Pb1 S1 Se1 Sn1 (P2/m) / PET-OMat-S (machine-learned potential) (remark: without LO-TO splitting) / maximum zone-center phonon frequency (no LO-TO splitting): 195 cm⁻¹
Sr4RhNbO8 (Cmmm) / DFT (r2SCAN) (remark: without LO-TO splitting) / maximum zone-center phonon frequency (no LO-TO splitting): 861 cm⁻¹
ZnTe (zinc telluride) (F-43m) / r²SCAN0 (remark: without LO-TO splitting) / maximum zone-center phonon frequency (no LO-TO splitting): 179 cm⁻¹; vs observed: highest zone-centre phonon = 177 cm⁻¹ (zinc blende, single crystal, 300 K, off-resonance Raman)
delafossite AgScO2 / DFT (r2SCAN) (remark: without LO-TO splitting) / maximum zone-center phonon frequency (no LO-TO splitting): 640 cm⁻¹
C4 Mo1 Ti3 (C2/m) / DFT (PBEsol) (remark: without LO-TO splitting) / maximum zone-center phonon frequency (no LO-TO splitting): 732 cm⁻¹
Ba3 Co1 O4 (C2/c) / r²SCAN+U (remark: has imaginary modes; without LO-TO splitting) / maximum zone-center phonon frequency (no LO-TO splitting): 610 cm⁻¹
Cu1 Ir1 N2 Sr2 (Pmmm), constrained to the Ca2IrCuN2 lattice / DFT (r2SCAN) (remark: without LO-TO splitting) / maximum zone-center phonon frequency (no LO-TO splitting): 938 cm⁻¹
ErPO4 (I41/amd) / DFT (r2SCAN) (remark: without LO-TO splitting) / maximum zone-center phonon frequency (no LO-TO splitting): 1065 cm⁻¹; vs observed: highest zone-centre phonon = 1060 cm⁻¹ (single crystal, 295 K, polarised Raman scattering)